Simulation summary

Compound & Symmetry & Method & High-frequency dielectric constant ε∞ (r2SCAN) & experimental value \\
\hline
tetragonal CdGaSbS4 & I-4 & r²SCAN & 9.57 & - \\
tetragonal RbCd2SbBr2 & P-4m2 & r²SCAN & 5.16 & - \\
cubic cesium sodium scandium iodide Cs2NaScI6 & Fm-3m & r²SCAN & 3.69 & - \\
Cu2GaAlS4 & I-4 & r²SCAN & 6.64 & - \\
monoclinic lutetium yttrium copper telluride LuYCu2Te4 & P2/m & r²SCAN & 10.72 & - \\
rhombohedral lanthanum magnesium bismuth iodide La2MgBi2I2 & R-3m & r²SCAN & 8.48 & - \\
tetragonal lithium tungsten oxide Li2WO4 & I-42d & r²SCAN & 2.80 & - \\
monoclinic tungsten molybdenum telluride WMo2Te6 & Cm & r²SCAN & 16.91 & - \\
chalcopyrite MgSiP2 & - & r²SCAN & 7.71 & electronic permittivity 7.423 (single crystal, in the basal plane, ellipsometry) \\
tetragonal Cu2IBr & I-42d & r²SCAN & 5.43 & - \\
rhombohedral calcium zirconium titanium oxide Ca2ZrTiO6 & R3 & r²SCAN & 4.66 & - \\
orthorhombic magnesium osmium hydride Mg3OsH6 & Amm2 & r²SCAN & 5.06 & - \\
orthorhombic cesium silver bromide CsAgBr2 & Cmcm & r²SCAN & 3.48 & - \\
SrPa2O6 & P63/mcm & r²SCAN & 3.68 & - \\
SrSeO4 & P21/c & r²SCAN & 2.85 & - \\
SbB2O4F & P31 & r²SCAN & 3.48 & - \\
orthorhombic CsSCN & Pnma & r²SCAN & 2.80 & - \\
trigonal rubidium zirconium fluoride Rb2ZrF6 & P-3m1 & r²SCAN & 2.16 & - \\
monoclinic lithium rhenium oxide Li5ReO6 & C2/m & r²SCAN & 4.13 & - \\
monoclinic Sr2BN2(N3) & C2/m & r²SCAN & 3.18 & - \\
tetragonal Nb3VB4O16 & P-4m2 & r²SCAN & 6.50 & - \\
BaY2F8 & C2/m & r²SCAN & 2.45 & - \\
orthorhombic GaAl4Sb5O20 & Cmmm & r²SCAN & 3.76 & - \\
monoclinic Te6BrCl2 & C2/m & r²SCAN & 12.65 & - \\
orthorhombic HB3O4 & I2_12_12_1 & r²SCAN & 1.61 & - \\
rhombohedral CsGeCl3 & R3m & r²SCAN & 4.06 & - \\
tetragonal lithium barium indium arsenide LiBaInAs2 & I-4m2 & r²SCAN & 11.21 & - \\
tetragonal CdSnGeS4 & I-4 & r²SCAN & 8.57 & - \\
tetragonal Cd2SiO4 & I-42m & r²SCAN & 3.12 & - \\
trigonal YGeNbO6 & P312 & r²SCAN & 4.29 & - \\
monoclinic lithium gallium tungsten oxide LiGaW2O8 & P2/c & r²SCAN & 4.40 & - \\
tetragonal copper molybdenum selenide Cu2MoSe4 & P-42m & r²SCAN & 7.40 & - \\